Calculated properties

r2SCAN predicts that La3RhZn3Sn2 [P-62m] has a volume of 24.1 Å³ per atom. r²SCAN+rVV10 gives C$_{11}$H$_{16}$N$_{2}$O$_{5}$S [P-1] an energy above the hull (EAH) of 276 meV atom⁻¹, a cohesive energy per atom of 4.54 eV/atom and a mass per unit volume of 1.52 g/cc. r²SCAN+rVV10 predicts that NbFr$_{2}$OCl$_{5}$ [I4mm] has a second-order elastic constant C$_{11}$ of 27.7 GPa, a second-order elastic constant C$_{12}$ of 6.5 GPa, a second-order elastic constant C$_{13}$ of 10.6 GPa, a second-order elastic constant C$_{33}$ of 23.8 GPa, a second-order elastic constant C$_{44}$ of 8.7 GPa and a second-order elastic constant C$_{66}$ of 4.2 GPa. r2SCAN gives MoLiS$_{2}$ [P-1] an energy above the hull (EAH) of 12 meV atom⁻¹, a cohesive energy per atom of 4.42 eV/atom and a mass per unit volume of 4.50 g/cc. r2SCAN gives Co–Fe–Ta glass (52 at.% Co, 34 at.% Fe and 14 at.% Ta) (remark: a learned potential made the glass) a mass density ρ$_{m}$ of 10.189 g/cc, a ⟨CN⟩ of 12.645, an average nearest-neighbor bond length of 2.599 Å and a ΔE$_{f}$ of 0.060 eV/atom. r²SCAN with HSE06 band edges predicts that an As-on-Si substitution in ordered ZnGe$_{0.5}$Si$_{0.5}$P$_{2}$ [I-4] has a donor level (+/0) above E$_{v}$ of 1.38 eV, a donor ionization energy (+/0) of 0.50 eV, an acceptor ionization energy (0/-) of 1.80 eV and an acceptor level (0/-) below E$_{c}$ of 0.09 eV. r²SCAN+rVV10 predicts that NbSe$_{2}$Br$_{2}$ [C2/m] has a main component V$_{zz}$ of the EFG tensor at Nb of 7.32 ×10²¹ V/m², an EFG asymmetry parameter η at the Nb site of 0.37, a magnitude of the Nb quadrupole coupling constant of 56.6 MHz, a highest NQR transition frequency for Nb of 9.33 MHz, a main component V$_{zz}$ of the EFG tensor at Br of -25.9 ×10²¹ V/m² and an EFG asymmetry parameter η at the Br site of 0.86. r²SCAN+rVV10 with HSE06 band edges gives a P antisite on the In site in ordered InAs$_{0.75}$P$_{0.25}$ [P-43m] (in the growth that favours it most) (remark: further charges may be stable) a defect formation energy at mid-gap of 1.33 eV. r2SCAN gives a (010)-oriented Cu$_{3}$NiCo$_{3}$ surface [Imm2] (5.2 Å film) a DOS near E$_{F}$ (about ±0.2 eV) of 0.684 states/eV per atom, a spin polarisation near the Fermi level of -52.38 % and a largest local spin magnetic moment μ$_{spin}$ of 2.123 μB. HSE06 gives GaMn$_{2}$C [P6$_{3}$/mmc] (on the lattice of Mo2GaC) a total magnetic moment per atom of 1.61 μB per atom. r²SCAN shifted to the HSE06 gap gives ZnSiF6 [P-31c] a photon energy at which the direct absorption coefficient reaches 1 μm⁻¹ of 9.14 eV, a calculated onset–gap separation (E$_{onset}$ − E$_{gap}$) of 0.69 eV, a photon energy at which the direct absorption coefficient reaches 10 μm⁻¹ of 9.53 eV, a 589 nm absorption coefficient due to k-conserving transitions of 0.00 per μm and a theoretical maximum power conversion efficiency of a 0.5 μm thick solar cell from direct absorption of 0.0 %. r²SCAN+D3(BJ) gives Bi$_{2}$Se$_{3}$ [P-3m1] a volume of 29.5 Å³ per atom. In experiments on Bi2Se3 (R-3m), the volume is 28.38 Å³/atom (diffraction). r²SCAN+rVV10 predicts that MoNaKS$_{4}$ [P2$_{1}$/m] has a CBM effective mass of 0.98 m_0. r2SCAN gives GaRhMg$_{3}$ [Pmmn] a volume-normalized absorption cross section of a small nanosphere in water (400–700 nm) of 18 μm²/μm³ and a volume-normalized absorption cross section of a small nanosphere in water (700–1350 nm) of 6.5 μm²/μm³. HSE06 predicts that Bi2Se2Cl7 [P4/n] has a calculated minimum direct band gap of 2.25 eV, a calculated band gap including spin-orbit coupling of 2.15 eV and a calculated min. direct gap (incl. SOC) of 2.20 eV. r2SCAN gives Al$_{2}$CaGeO$_{6}$ [R-3] an average Bader charge of Ca of 1.66 e, an average Bader charge of Al of 2.58 e, an average Bader charge of Ge of 2.52 e and an average Bader charge of O of -1.56 e. rVV10 predicts that 1T-SiTe$_{2}$ [P-3m1] (+2.4% biaxial strain in the (0001) plane) has a lowest zone-centre optic mode frequency (negative when imaginary) of 76.33 cm^-1. r²SCAN+rVV10 predicts that Au2Bi2Sb [R-3m] has an interband ε$_{2}$ at 0.5 eV of 127, an interband ε$_{2}$ at 0.75 eV of 102, an interband ε$_{2}$ at 1 eV of 60, an interband ε$_{2}$ at 1.25 eV of 34, an interband ε$_{2}$ at 1.5 eV of 33 and an interband ε$_{2}$ at 2 eV of 17. HSE06 predicts that a Nd-on-Ba substitution in Nb$_{4}$SnBa$_{6}$O$_{18}$ [R-3m] (site 6c at 0 0 0.09) (remark: further charges may be stable; 4f levels left out) has a donor level (+/0) above E$_{v}$ of 4.05 eV and a donor ionization energy (+/0) of 0.71 eV. r2SCAN gives AlLiB$_{2}$O$_{5}$ [C2/c] a Fröhlich α (electrons) of 2.12, a conduction-band polaron binding energy of 194 meV, a conduction-band polaron mass of 0.89 m_0, a Fröhlich polaron coupling constant for holes of 7.54 and an effective longitudinal optical phonon frequency of 89 meV. r2SCAN gives SrZnSe$_{2}$O$_{6}$ [P2$_{1}$/c] an energy above the hull (EAH) of 0.0 meV atom⁻¹, a cohesive energy per atom of 4.17 eV/atom and a mass per unit volume of 4.30 g/cc. Measurements on SrZnSe2O6 (phase not stated) find a density of 4.35 g/cm³ (monoclinic, calculated from X-ray cell). r2SCAN gives Zn2OSe [I-42d] (remark: without LO-TO splitting) a top zone-centre optical mode of 457 cm^-1. r²SCAN+rVV10 predicts that Sc$_{2}$Te [Pnma] has a total magnetic moment per atom of 0.00 μB per atom. r²SCAN+rVV10 gives Pm-3m ZrIr3(111) on P63/mmc MoTe2(0001) a closest atomic contact across the interface of 2.64 Å and an interface dipole potential step ΔV of 0.58 eV. PBEsol predicts that Pb$_{3}$MgSeSTe$_{2}$ [Pm] has a volume of 30.4 Å³ per atom. HSE06 + SOC predicts that hole carriers in pyrite-type PtSb$_{2}$ [Pa-3] has an absolute Seebeck coefficient S(T = 600 K) at doping level N = 1e+18 cm⁻³ of 119 uV/K, an absolute Seebeck coefficient S(T = 600 K) at doping level N = 1e+19 cm⁻³ of 168 uV/K, an absolute Seebeck coefficient S(T = 600 K) at doping level N = 1e+20 cm⁻³ of 223 uV/K and an absolute Seebeck coefficient S(T = 600 K) at doping level N = 1e+21 cm⁻³ of 82 uV/K. r²SCAN+rVV10 gives SnTh$_{4}$Y$_{2}$Se$_{12}$ [P-31m] a ΔH$_{f}$ of -1.79 eV/atom. r2SCAN gives an electron trapped by its own lattice distortion in Ho$_{3}$TbS$_{6}$ [P2$_{1}$/m] (remark: no self-trapped carrier was found) a trapping energy E$_{trap}$ of 0.00 eV. r2SCAN predicts that GaIrHf [P-62m] has a 5d orbital population per Hf atom (occupied states) of 3.0, a DOS-weighted average of E − E$_{F}$ over occupied Hf 5d states of -2.95 eV, a 5d orbital population per Ir atom (occupied states) of 7.9, a DOS-weighted average of E − E$_{F}$ over occupied Ir 5d states of -3.26 eV, a 4s orbital population per Ga atom (occupied states) of 1.1 and a DOS-weighted average of E − E$_{F}$ over occupied Ga 4s states of -7.28 eV. r2SCAN predicts that ZrNiAl-type AlPdGd has a m(Gd) of 7.12 μB. r²SCAN+rVV10 predicts that C2/m Sr2Ru3O10(10-1) on Fm-3m Co(100) has a work per unit area to separate the interface into two free surfaces of 3.33 J m⁻², a closest atomic contact across the interface of 1.87 Å and a Φ(Sr$_{2}$Ru$_{3}$O$_{10}$) − Φ(Co) of 0.88 eV. HSE06 predicts that a neutral O vacancy in InYO$_{3}$ [Pnma] has a change in net spin moment caused by a single vacancy of 0.00 μB.